## Cu₂O₉RhSr₃ (P3̄m1, trigonal)
r2SCAN shifted to the HSE06 gap results
calculated absorption onset relative to the band gap: 0.10 eV
direct optical absorption onset E_onset at 10 μm⁻¹: 1.22 eV
α at 589 nm (direct transitions only): 74 per μm
η_max of an ideal 0.5 μm thick solar cell (direct transitions only): 29.4 %

## NaH6TeO6F (R3)
r2SCAN+rVV10 results
vibrational free energy at 50 K: 163 meV per atom
vibrational free energy at 100 K: 161 meV per atom
vibrational free energy at 200 K: 155 meV per atom
vibrational free energy at 298 K: 144 meV per atom
vibrational free energy at 600 K: 83 meV per atom
vibrational free energy at 1000 K: -41 meV per atom

## bismuthinite (bismuth trisulfide), uniaxially strained by -3% along [001], zero transverse strain
HSE06+D3(BJ) results
calculated electronic band gap: 1.9 eV
measured: unstrained Bi2S3 (orthorhombic, Pnma): band gap 1.3 eV

## B₆FeLi₆Mn₅O₁₈ (Pm, monoclinic)
r2SCAN+U results
minimum boron–oxygen bond distance d_min: 1.38 Å
minimum lithium–oxygen bond distance d_min: 1.93 Å
minimum manganese–oxygen bond distance d_min: 2.06 Å
minimum iron–oxygen bond distance d_min: 2.09 Å

## MgO₄Te (Cmmm, orthorhombic), at a temperature of 300 K
r2SCAN results
lattice thermal conductivity κ_L: 30 W m-1 K-1
lattice contribution to thermal conductivity in the isotopically pure limit: 31 W m-1 K-1
κ_lat (grain size 100 nm): 16 W m-1 K-1
lattice thermal diffusivity: 11 mm²/s
volumetric heat capacity at constant volume: 2.66 MJ/(m³ K)
anharmonic linewidth/frequency (heat-capacity-weighted, %): 1.0

## FeCoPt2 (Cmmm)
r2SCAN results
magnetization: 1.30 T
P(E_F): -57 %

## Mg3Ta2O8 (C2/c)
r2SCAN results
static ε_r: 11

## KO₆PbTa₂ (Fm3̄m, cubic), uniaxially strained by +2% along [110], zero transverse strain
WC results
electronic density of states near the Fermi level (within about 0.2 eV): 0.249 states/eV per atom

## orthorhombic cesium lead tribromide(001), terminated by 2 Br, with Br beneath, from the bulk band edges
HSE06 results
surface EA: 3.2 eV

## Cs2CePr2Se6 (C2/m)
r2SCAN+rVV10 shifted to the HSE06 gap results
remark: 4f levels left out
calculated absorption onset relative to the band gap: 0.14 eV
direct optical absorption onset E_onset at 10 μm⁻¹: 2.57 eV
α at 589 nm (direct transitions only): 0.00 per μm
η_max of an ideal 0.5 μm thick solar cell (direct transitions only): 16.4 %

## BiSTe (C2/m, monoclinic), holes in the valence band
HSE06 with spin–orbit coupling results
S (600 K, doping 1e+18 cm⁻³): -120 uV/K
S (600 K, doping 1e+19 cm⁻³): -107 uV/K
S (600 K, doping 1e+20 cm⁻³): 32 uV/K
S (600 K, doping 1e+21 cm⁻³): 42 uV/K

## BaGeMg₃N₄ (Cm, monoclinic)
r2SCAN results
Fröhlich α (holes): 3.05
hole-polaron binding energy E_b: 176 meV
mean polar LO phonon energy: 55 meV

## LuTiO3 (Pnma)
r2SCAN+U results
net magnetic moment μ: 0.2 μB/atom

## Bi₂CaZn (P4/nmm, tetragonal)
r2SCAN+rVV10 results
mean imaginary dielectric constant ε₂ due to interband transitions at wavelengths of 800 to 2500 nm: 11

## minrecordite (C₂CaO₆Zn), La dopant on a Ca site (La_Ca)
r2SCAN with HSE06 band edges results
ZPL energy for hole capture by the -1 charge state: 4.90 eV
lattice relaxation energy for hole capture by the -1 charge state: 1.73 eV
mean phonon energy ħω for hole capture at q = -1: 92 meV
classical barrier for nonradiative hole capture in charge state -1: 1.46 eV
photoluminescence peak energy for radiative recombination of a valence-band hole with the defect in charge state -1: 3.18 eV
free-to-bound emission linewidth at 300 K (hole capture in charge state -1): 0.97 eV

## C₃H₄KN₃O₄ (C2/m, monoclinic)
r2SCAN+rVV10 results
calculated smallest valence-to-conduction band separation at the same k-point: 5.00 eV